DFT results

1. ZrBCl (P-3m1): optB86b-vdW calculated energy gap 0.00 eV
2. rock-salt BaS, +2.4% equibiaxial strain in (001): PBE+D3(BJ) V/N 33.8 Å3/atom; vs experiment: unstrained BaS (Fm-3m): volume = 32.58 Å³/atom (diffraction)
3. tetragonal TiTaNbC₃ (I4mm): PET-OMAD-S (machine-learned potential) elastic stiffness constant C44 125.1 GPa, polycrystalline Poisson's ratio ν (Hill average) 0.255, longitudinal wave speed cL in a polycrystal 7.274 km/s, S-wave velocity of the polycrystalline material 4.174 km/s, Debye temperature (elastic) 627.4 K
4. tetragonal MgIrH₂ (P4/mmm): r²SCAN calculated density 9.71 g/cc, atomisation energy per atom 3.66 eV per atom, N(EF) 0.14 per eV per atom
5. hexagonal Co₇Ni (P-6m2): GGA-PBE V/N 10.8 Å3/atom
6. triclinic Na₂Be₃Al₂F₁₄ (P1): r2SCAN+rVV10 static dielectric constant ε0 3.8
7. hexagonal CaCuP (P6₃/mmc): r2SCAN+rVV10 localised surface plasmon Q factor (−ε1/ε2) for 633 nm light 0.00, R at 633 nm 48 %
8. B2 ScMg: r²SCAN calculated energy gap 0.00 eV
9. tetragonal Ba₃SbF₄ (P4/mmm): r2SCAN+rVV10 calculated density 5.39 g/cc, decomposition energy ΔEd (compound minus competing phases) 33 meV/atom, atomisation energy per atom 5.07 eV per atom
10. tetragonal MgZnSe₂ (P-4m2), Fe_{Mg} center, 1/8 substitution: MACE-MPA-0 (machine-learned potential) ΔE_sub 2.61 eV
11. hexagonal Lu₆VSb₂ (P-62m): r²SCAN decomposition energy ΔEd (compound minus competing phases) -8 meV/atom, N(EF) 0.43 per eV per atom
12. tetragonal YSe₂ (P4/nmm): GGA-PBE ΔEf -1.58 eV per atom
13. rhombohedral KCrSe₂ (R-3m), double counting: following, kelvin: 600: PBEsol+DMFT at 600 K DMFT magnetic-ion character of the band-edge states (lesser of the two edge values, 0 if there is no gap or a broad band defines it) 52 %, DMFT average long-lived local moment per Cr atom 3.2 μB
14. trigonal Mg₃Sb₂: HSE06@PBE calculated energy gap 0.55 eV; vs experiment: band gap = 0.82 eV (0 K)
15. TlBSe3 (Cc): PET-OMAD, harmonic (on a structure that the potential relaxed and DFT didn't) frequency of the softest zone-centre optic mode with a machine-learning interatomic potential (negative when imaginary) 29 cm-1, highest zone-centre mode wavenumber from an ML force field neglecting LO/TO splitting 656 cm-1, minimum phonon frequency over cell-doubling q-points with a machine-learned interatomic potential (negative values denote imaginary frequencies) 15 cm-1, frequency of the most unstable phonon mode with a machine-learned interatomic potential (negative, or 0 if all modes are stable) 0 cm-1, maximum phonon frequency (machine-learning potential) 656 cm-1, first moment of the normalised phonon DOS from a machine-learned potential 208 cm-1
16. monoclinic HfO₂ (P2₁/c): r2SCANh calculated Eg (direct) 5.56 eV, calculated density 10.15 g/cc; vs experiment: smallest direct gap = 5.61 eV (monoclinic, powder, 300 K, diffuse reflectance), density = 10050 kg/m³ (monoclinic)
17. beta-V₂O₅ (P2₁/m), freestanding sheet, thickness 1 layer: PET-OMAD-S+D3(BJ) (machine-learned potential) cleavage energy Ecl 0.47 J/m²
18. cubic Cs₂Al₂S₃Br₂ (P-43m): GGA-PBE calculated density 2.61 g/cc, decomposition energy ΔEd (compound minus competing phases) 12 meV/atom, atomisation energy per atom 3.63 eV per atom
19. orthorhombic GaAl₂P₃ (Imm2): GGA-PBE a-axis length 3.896 angstrom, length of lattice vector b 11.69 angstrom, lattice constant c 5.505 angstrom, calculated density 2.870 g/cc, mean nearest-neighbour (NN) spacing 2.384 angstrom, mean nearest-neighbour (NN) distance of phosphorus for a coordination number of 4 2.385 angstrom
20. cubic Th₃HgN (Pm-3m): r²SCAN V/N 24.8 Å3/atom
21. MoAsF (R3m), sheet, 3 layers: PBE+D3(BJ) cleavage energy Ecl 0.48 J/m²
22. orthorhombic Rb₂TiO₃ (Cmcm): HSE06 calculated Eg (direct) 5.23 eV
23. cubic Sc₄SbP₃ (Pm-3m): PET-OMAD-S (machine-learned potential) ΔEf -1.31 eV per atom
24. orthorhombic W₂IrCu (Pmm2): GGA-PBEsol (remark: without LO-TO splitting) ω_max(Γ) 230 cm-1
25. willemite-II Si3N4 (I-43d): r²SCAN wavenumber of the most intense infrared band in the 770–1250 cm⁻¹ region 837 cm-1, relative contribution of the most intense infrared peak in the range 770–1250 cm⁻¹ to the total intensity of the whole spectrum 90 %, IR intensity of the strongest mode between 770 and 1250 cm⁻¹ 8411 km/mol per formula unit, volume-normalized sum of IR mode intensities from 770 to 1250 cm⁻¹ 127.25 km/mol per Å³
26. orthorhombic NiF₄ (Cmce): r2SCAN+U calculated density 3.92 g/cc, decomposition energy ΔEd (compound minus competing phases) 96 meV/atom, N(EF) 0.43 per eV per atom
27. cristobalite-type BPO₄: PBE+D3(BJ) me* 0.58 m_e
28. monoclinic W₂Se₃S (Cm), freestanding sheet, thickness 1 layer: PBE+D3(BJ) cleavage energy Ecl 0.56 J/m²
29. AlB2-type ZrB₂ (P6/mmm), -2.4% equibiaxial strain in (11-20): GGA-PBEsol V/N 9.7 Å3/atom; vs experiment: unstrained ZrB2 (P6/mmm): volume = 10.18 Å³/atom (diffraction)
30. Cu3InI6 (P31m): r2SCAN+rVV10 V/N 31.6 Å3/atom
31. Sc3Ni3AlSi2 (P-62m): r²SCAN net magnetic moment μ 0.00 μB per atom
32. tetragonal TiNbCN (P4/mmm): GGA-PBEsol mean density of states in a window of roughly ±0.2 eV centred on EF 0.378 states/eV per atom, ⟨vF⟩ 7.229 10⁵ m/s, shear modulus (VRH average) 210.3 GPa, Hill Young's modulus EH 513.9 GPa, elastic stiffness constant C11 566.1 GPa, elastic stiffness constant C12 211.6 GPa; vs experiment: TiNbCN (alloy, Fm-3m): Young's modulus = 460 GPa (sound velocity)